Simulation summary

When ordered Si0.5Sn0.5 [F-43m] (+1.5% (111) biaxial strain, out-of-plane dimension fixed) is calculated with DFT-PBEsol, the energy relative to the unstrained cell is 5.413 meV/atom and the mean in-plane stress, positive in tension is 2.171 GPa.

When a neutral Ag vacancy in SrMg2Ag [Cmcm] (Ag-rich) is calculated with DFT-r2SCAN, the unrelaxed formation energy is 1.12 eV and the change of net moment is 0.0 μB.

We ran DFT-HSE06 on AlSbO4 [I41md] and found that its calculated least direct gap is 3.57 eV, its density is 5.79 g/cm³ and its energy above competing phases is -109 meV/atom.

When ZnTmCsTe3 [Cmcm] (r2SCAN+rVV10 optimized structure) is calculated with mTASK (remark: 4f levels left out), the calculated least direct gap is 2.61 eV.

When the Ti2AlC (0001) [P63/mmc]/HoTe (100) [Fm-3m] interface is calculated with r²SCAN+rVV10, the work of separation is 2.37 J/m², the shortest distance across is 2.74 Å and the contact potential is 1.49 eV.

We ran r²SCAN+rVV10 on the BaF2 (110) [Fm-3m]/IrO2 (100) [P42/mnm] interface (remark: this method missed its lab check) and found that its static permittivity of the film's bulk crystal along the normal is 7.33 and its electronic permittivity of the film's bulk crystal along the normal is 2.30.

We ran AM05 on IrLu [P63/mmc] (+1.2% uniaxial strain parallel to [0001]) and found that its volume is 21.2 Å³/atom. Experiment gives unstrained IrLu (Pm-3m) a volume of 18.50 Å³/atom (diffraction).

When ordered Ba1.5Sr1.5OSe2 [C2] is calculated with DFT-HSE06, the calculated smallest direct gap is 3.066 eV.

When P-3m1 CaO2H2(0001) on C2/m MnPS3(001) is calculated with r²SCAN+rVV10, the work of separation is 0.260 J/m², the shortest distance across is 2.79 Å and the interface dipole is -0.289 eV.

We ran DFT-r2SCAN on ordered Mg1.5Zn0.5Pt [Cmmm] and found that its resistivity times mean free path along worst axis is 11.3 ×10⁻¹⁶ Ω m².

We ran r²SCAN+rVV10 on ScMgRbCl6 [P-31c] (at a temperature of 300 K) and found that its cubic forces at classical thermal displacements percent of harmonic is 22, its four phonon percent of heat carrying phonons scattering is 15 and its tunnelling percent of conductivity is 30.

We ran r²SCAN+rVV10 on VCuP2S6 [P1] and found that its mean Bader charge (Cu) is 0.56 e, its mean Bader charge (V) is 1.52 e, its mean Bader charge (P) is 1.19 e and its mean Bader charge (S) is -0.74 e.

We ran DFT-r2SCAN on ordered ZnGa1.5Al0.5 [Cmmm] and found that its states at the Fermi level is 0.39 per eV per atom.

When Ti2CoBa4O10 [Cmce] is calculated with r²SCAN+U, the electrons per atom (filled shells, O 2p) is 5.1 and the band centre from the valence band top (filled shells, O 2p) is -1.88 eV.

When La vacancy in La4Zr3O12 [P1] (site 1a at 0.1 0.27 0.57) is calculated with r²SCAN with HSE06 band edges (remark: further charges may be stable), the transition level above valence band (+3/+2) is 0.67 eV, the transition level below conduction band (+3/+2) is 4.81 eV, the transition level above valence band (+2/0) is 1.25 eV, the transition level below conduction band (+2/0) is 4.23 eV, the transition level above valence band (0/-1) is 1.73 eV and the transition level below conduction band (0/-1) is 3.75 eV.

When YSc3Zn4 [P4/mmm] is calculated with DFT-r2SCAN, the interband ε2 (3 eV) is 12 and the interband ε2 (5 eV) is 6.1.

We ran PBE0 on O replacing F complexed with interstitial F in α-CaF2 (remark: O_F–F_i(+2) has rearranged away from the named sites; the host may rearrange around O_F(+2)) and found that its binding energy (positive if they attract) (O_F(+2) + F_i(0) → O_F–F_i(+2)) is 1.34 eV.

We ran MACE-MPA-0 (machine-learned potential) on Zn3Mg3S4Te2 [P3m1] and found that its lowest optical phonon at the zone centre (negative if imaginary) is 17.05 cm⁻¹.

When Ag6PdY2 [C2/m] is calculated with DFT-r2SCAN, the permittivity at 633 nm (ε1) is -5.9 and the permittivity at 633 nm (ε2) is 13.

When La3Pt4Zn4 [Immm] is calculated with DFT-r2SCAN, the states at the Fermi level is 0.49 per eV per atom.

When Li2Ag4P6O18·2H2O [P-1] is calculated with DFT-r2SCAN, the shear modulus is 15.4 GPa, the Young's modulus is 41.6 GPa, the Poisson ratio is 0.35, the density is 3.68 g/cm³, the hydrostatic bulk modulus is 44.9 GPa and the universal anisotropy index is 0.90.

When Ir3Rh2V3 [Immm] is calculated with DFT-r2SCAN, the field gradient Vzz (Rh) is 1.03 ×10²¹ V/m² and the field gradient's asymmetry (Rh) is 0.98.

When Zr2PSe2 [R-3m] is calculated with r²SCAN+rVV10, the electrons per atom (filled shells, Zr 4d) is 2.9, the electrons per atom (filled shells, P 3p) is 3.9, the band centre from the Fermi level (filled shells, P 3p) is -4.11 eV, the electrons per atom (filled shells, Se 4p) is 4.4 and the band centre from the Fermi level (filled shells, Se 4p) is -2.96 eV.

When HfS [I41md] is calculated with r²SCAN+rVV10 (remark: doubtful: the gap is so narrow that the bands may be crossed or inverted), the calculated smallest direct gap is 0.180 eV.

We ran DFT-r2SCAN on Cu5LiNa4O6F2 [P21/m] (remark: the magnetic order is undecided) and found that its largest atomic moment is 0.60 μB, its magnetisation is 0.11 T, its size of the spin polarisation at Fermi level is 82 % and its lead of parallel spins over the best other order is 0.0 meV per magnetic atom.

We ran DFT-r2SCAN on PbNiF6 [R-3] and found that its formation energy is -2.17 eV/atom.

When Ga2AuMg6 [P-62m] is calculated with DFT-r2SCAN, the resistivity times mean free path along worst axis is 17.4 ×10⁻¹⁶ Ω m².

When the (101) facet of InPt5Sc4 [P4/mmm] (half a plane of PtIn termination above ScPt) is calculated with DFT-r2SCAN, the work function is 4.04 eV.

We ran DFT-r2SCAN on In3Ni2Ba [Cmcm] and found that its states at the Fermi level is 0.61 per eV per atom.

When ordered Sn0.4Si0.6 [R-3m] is calculated with DFT (LDA), the volume is 24.5 Å³/atom.

When Pd12Y3Sb [P4/mmm] is calculated with DFT-r2SCAN, the wavelength (dip in reflectance) is 620 nm and the reflectance (dip in reflectance) is 47 %.

We ran DD-RSH-CAM on F on N's site in PNF2 [Cmc21] and found that its transition level above valence band (+2/+1) is 0.83 eV, its transition level below conduction band (+2/+1) is 9.81 eV, its transition level above valence band (+1/0) is 3.37 eV and its transition level below conduction band (+1/0) is 7.27 eV.